Calculated properties

orthorhombic CSe2 [#64] by r2SCAN+D3(BJ) (remark: without LO-TO splitting) => top zone-centre optical mode 1313 cm-1
orthorhombic PbCaBa [#62], electrons by r2SCAN with spin–orbit coupling (remark: The undoped crystal's own electrons and holes change the coefficient by 10 μV/K or more up to 10¹⁹ per cm³ at 600 K and up to 10²⁰ at 900 K, and the second set's often at heavier doping and lower temperature too. Those values hang on the gap, and on giving electrons and holes the same relaxation time. r2SCAN usually makes a gap too narrow) => highest power factor normalised by the relaxation time at 300 K with a Seebeck coefficient of magnitude no less than 100 microvolts per K 3.3 ×10¹⁰ W/(m K² s), highest power factor normalised by the relaxation time at 600 K with a Seebeck coefficient of magnitude no less than 100 microvolts per K 11 ×10¹⁰ W/(m K² s)
monoclinic Mo5Bi14O36 [#5], N-for-O substitution, Wyck. 4c, x/a = 0.2, y/b = 0.75, z/c = 0.96 by r2SCAN with HSE06 band edges => (3+/2+) level relative to the valence band maximum 0.99 eV, (3+/2+) level's depth below the conduction band minimum 2.65 eV
ZnHg5Se2Te4 [Cm], at 2 GPa by HISS => calculated band gap 0.4 eV
rock-salt AgBr by r²SCAN => max. phonon frequency 130 cm-1, highest LO phonon frequency at Γ 127 cm-1, average phonon wavenumber 75 cm-1, Debye characteristic temperature from the first moment of the phonon spectrum 144 K, largest gap in the phonon spectrum 0 cm-1, ZPVE 14.0 meV/atom [experiment: zone-centre LO phonon 138 cm⁻¹ (NaCl type), Debye temperature 144 K (298 K, calorimetric, fitted to room-temperature data)]
monoclinic PtF5 [#14] by r2SCAN+rVV10 => average Pt Bader charge 2.27 e, average F Bader charge -0.45 e
CoNiPt2 [P4/mmm] by r²SCAN => shear modulus G 108 GPa, modulus of elasticity in tension 279 GPa, lateral contraction ratio ν 0.29, ρ 15.8 g cm⁻³, bulk modulus −V(∂P/∂V) 226 GPa, universal elastic anisotropy index 0.55
monoclinic CeCsS3 [#12] by r2SCAN+rVV10 shifted to the HSE06 gap => long-wavelength refractive index 2.54, high-frequency dielectric constant 6.43, real part of the complex refractive index at 589 nm 2.26, birefringence in the long-wavelength limit 0.311, 589 nm birefringence 0.947, photon energy at which the direct absorption coefficient reaches 1 μm⁻¹ 1.43 eV
rhombohedral Mn4VZr [#160] by r²SCAN => Zr 4d contribution to N(E_F) in states per eV per Zr atom 0.80, V 3d contribution to N(E_F) in states per eV per V atom 0.80, Mn 3d contribution to N(E_F) in states per eV per Mn atom 0.53
orthorhombic Nd2Li2Ge3 [#63] by r²SCAN => elastic constant C44 42.4 GPa, elastic constant C55 67.7 GPa, elastic constant C66 54.7 GPa
R-3m KLaO2(0001) on I-42d CuGaS2(101) by r2SCAN+rVV10 => work of separation 0.208 J/m², smallest cross-interface atomic separation 3.07 angstrom, dipole potential step across the interface -2.27 eV
BaZn2Ti2O7 [Imm2] by r²SCAN => Raman shift of the strongest line 158 cm-1, percentage share of the strongest Raman line in the spectrum's area 11, scattering efficiency of the strongest Raman line 120 ×10⁻⁹ per cm per sr, Raman efficiency summed over all modes 1100 ×10⁻⁹ per cm per sr, average electronic contribution to the dielectric constant 4.59
a-Ge0.29Si0.35Se0.36 by r2SCAN+rVV10 (remark: a learned potential made the glass) => mass density 3.983 g cm⁻³, modulus of elasticity in tension 52.448 GPa, average atomic coordination 3.267, mean bond length 2.388 angstrom, ΔE_form -0.086 eV per atom
orthorhombic MgTe2O5 [#60] by r²SCAN (remark: without LO-TO splitting) => top zone-centre optical mode 816 cm-1
V2O5 [C2/m], N on O's site, site 4i at 0.32 0 1.0 by HSE06 => (3+/2+) level relative to the valence band maximum 1.85 eV, (3+/2+) level's depth below the conduction band minimum 1.29 eV
tetragonal Zn4VTi [#123] by rev-vdW-DF2 => mean density of states in a window of roughly ±0.2 eV centred on E_F 0.635 states/eV per atom
orthorhombic ZnMn3F8 [#21] by PBEsol (remark: not the ground state) => calculated widest DOS gap near the Fermi level E_F 1.054 eV, calculated energy gap between occupied and unoccupied states 1.054 eV
hexagonal ordered Hf0.75Zr0.25N [#194] by r²SCAN (remark: metallic, and in good metals electrons carry most of the heat) => Pugh ratio (K/G) 1.57, speed of longitudinal sound waves 6.46 km/s, v_t 3.79 km/s, average acoustic velocity 4.20 km/s, Debye temp. 551 K, minimal lattice thermal conductivity (k_min) 1.5 W/mK
BaZnO2 [Cmcm] by r²SCAN => volume per atom 16 Å3/atom [experiment: BaZnO2 (P3121): volume 17.00 Å³/atom (diffraction)]
SrMgZn10 [Pmmm] by r²SCAN => imaginary dielectric function ε_2 (interband only) at 3 eV 13, imaginary dielectric function ε_2 (interband only) at 5 eV 3.3
Y2Cu3Zn [Fmmm] by r²SCAN => bare Drude plasma energy 5.15 eV, minimum unscreened plasma energy over polarizations 4.70 eV, lowest plasmon energy 12.66 eV, plasmonic quality factor −ε_1/ε_2 at 633 nm 1.7, solar-weighted absorptance of an optically thick sample 27 %, VLT (10 nm film) 48 %
trigonal Np2LaRb3O9 [#164] by r2SCAN+U => total magnetic moment per atom 0.0 Bohr magnetons per atom
monoclinic Sn3PdY2 [#8] by r²SCAN => CIELAB lightness 79, redness (a*) -2, colour coordinate b* 2, metric chroma C*_ab 3
rhombohedral Ga5N3As2 [#160] by PBEsol => cell length a 3.486 angstrom, cell length c 43.94 angstrom, ρ 5.821 g cm⁻³, average nearest-neighbor distance ⟨d_NN⟩ 2.070 angstrom
hexagonal NbKS2 [#194] by r2SCAN with spin–orbit coupling (remark: The undoped crystal's own electrons and holes change the coefficient by 10 μV/K or more up to 10¹⁸ per cm³ at 900 K, and the second set's often at heavier doping and lower temperature too. Those values hang on the gap, and on giving electrons and holes the same relaxation time. r2SCAN usually makes a gap too narrow. HSE06 gives these bands a gap of 1.29 eV) => thermoelectric power of the undoped crystal parallel to the a axis at 600 K 53 μV/K, thermoelectric power of the undoped crystal parallel to the a axis at 900 K 30 μV/K
a-La–Si–O (18.2 at.% La, 18.2 at.% Si and 63.6 at.% O), C-for-Si substitution, ⟨…⟩ over sites by r²SCAN (remark: the same calculation in HSE06 failed its lab check; a learned potential made the glass) => (+/0) level relative to the valence band maximum 0.33 eV, (0/-) level relative to the valence band maximum 4.06 eV, (-/2-) level relative to the valence band maximum 2.39 eV, (0/2-) level relative to the valence band maximum 3.22 eV
TaNbO5 [Cc] by HSE06 => cell length a 8.277 angstrom, cell parameter along the b axis 6.431 angstrom, cell length c 7.775 angstrom
tetragonal NiCoMg6O8 [#123] by EV93 (remark: doubtful: the moment doesn't fit the electron count, so bands are partly filled on this k-mesh) => calculated energy gap between occupied and unoccupied states 0.000 eV
sphalerite-type CdTe, pair made of a Na-for-Cd substitution and the Cd vacancy by HSE06 => metastable (-/2-) level relative to the valence band maximum 1.14 eV, metastable (-/2-) level's depth below the conduction band minimum 0.38 eV, metastable (2-/3-) level relative to the valence band maximum 1.08 eV, metastable (2-/3-) level's depth below the conduction band minimum 0.43 eV
Rh5Ga2Ge [Pbam] by r²SCAN => density of states at the Fermi energy 0.45 per eV per atom
Ti5Ir4In [P4/mmm] by r²SCAN => average Bader volume per Ti atom 9.8 Å^3, average Bader volume per Ir atom 21.1 Å^3, average Bader volume per In atom 24.4 Å^3
Zn2GeO4 [R-3] by r²SCAN => shear modulus G 29.9 GPa, modulus of elasticity in tension 83.0 GPa, lateral contraction ratio ν 0.39, ρ 4.78 g cm⁻³, bulk modulus −V(∂P/∂V) 122 GPa, universal elastic anisotropy index 0.72 [experiment: density 4.82 g/cm³ (hexagonal), bulk modulus 117.8 GPa (powder, 295 K, synchrotron X-ray diffraction in a diamond anvil cell)]